Computed values

Task: estimate the LDA result for TiW2 (P-3m1).
Answer: average DOS within approximately ±0.2 eV of the Fermi level 1.018 states/eV per atom and avg. Fermi velocity vF 3.990 10⁵ m/s

Task: estimate the r2SCAN result for CrN (P6_3/mmc).
Answer: computed bandgap energy 1.25 eV

Q: What does GFN1-xTB (tight binding) give for rock-salt TiN (Fm-3m)?
A: The volume is 9.2 Å³ per atom.
In the lab, it shows a volume of 9.51 Å³/atom (diffraction).

Task: estimate the r2SCAN result for 1T-Sc2CCl2.
Answer: enthalpy of formation -1.82 eV per atom